Compound & Symmetry & Case & Functional & Volume per atom [Å³ per atom] & lab value \\
\hline
rhombohedral CaMgZn17 & R3m & - & DFT (r2SCAN) & 15.5 & - \\
orthorhombic C5H9DyN2O8 & C2221 & - & r2SCAN+rVV10 & 10.2 & volume 10.46 Å³/atom (296 K, diffraction) \\
monoclinic BaMg3Au & P21/m & - & DFT (r2SCAN) & 27.2 & - \\
monoclinic LiLu2RuO6 & P21/c & - & DFT (r2SCAN) & 10.9 & - \\
RuGa2 & Fddd & - & vdW-DF-cx & 14.0 & - \\
NaYO2 & I41/amd & - & PET-OMat-S (machine-learned potential) & 13.8 & NaYO2 (C2/c): volume 13.62 Å³/atom (diffraction) \\
triclinic C13H8BrI2NO & P-1 & - & r2SCAN+rVV10 & 13.2 & - \\
tetragonal ZrPd12Sn3 & P4/mmm & - & DFT (r2SCAN) & 16.0 & - \\
monoclinic Cs3NaTh2S6 & C2/m & - & r2SCAN+rVV10 & 31.1 & - \\
trigonal TbDyO2Se & P3m1 & - & DFT (r2SCAN) & 17.4 & - \\
monoclinic AgPtTe4 & C2/m & - & r2SCAN+rVV10 & 25.6 & - \\
Li3Pa3Se8 & R-3m & - & r2SCAN+rVV10 & 27.3 & - \\
rhombohedral Cu2TeI6 & R-3 & - & PET-OMat-S+D3(BJ) (machine-learned potential) & 33.8 & - \\
trigonal Eu3Ir2H12 & P-3m1 & - & DFT (r2SCAN) & 11.2 & - \\
rhombohedral Y6RhO12 & R-3 & - & DFT (r2SCAN) & 13.4 & - \\
monoclinic SrBi2O4 & C2/m & - & rVV10 & 18.5 & - \\
orthorhombic OsB2 & Pmmn & at 3 GPa & DFT (PBEsol) & 9.0 & OsB2 (Pmmn) at ambient pressure: volume 9.14 Å³/atom (diffraction) \\
orthorhombic BaSeBr & Immm & uniaxially strained by -3% along [010] & SevenNet-0 (machine-learned potential) & 37.1 & - \\
orthorhombic BeMgCdSSe2 & Pmn21 & superlattice, 2/2 stacking & PET-OMat-S (machine-learned potential) & 23.1 & - \\
cubic V3Re4Mn & Im-3m & - & DFT (r2SCAN) & 13.7 & - \\
orthorhombic Sn5Pb3Si2 & Imm2 & - & DFT (PBEsol) & 33.3 & - \\
monoclinic Cd2SbAs3 & C2 & - & r2SCAN+rVV10 & 26.3 & - \\
hexagonal PdAl6Si2 & P-62m & - & DFT (r2SCAN) & 16.0 & - \\
Pb2TiO(AsO4)2 & C2/c & - & DFT (r2SCAN) & 13.3 & - \\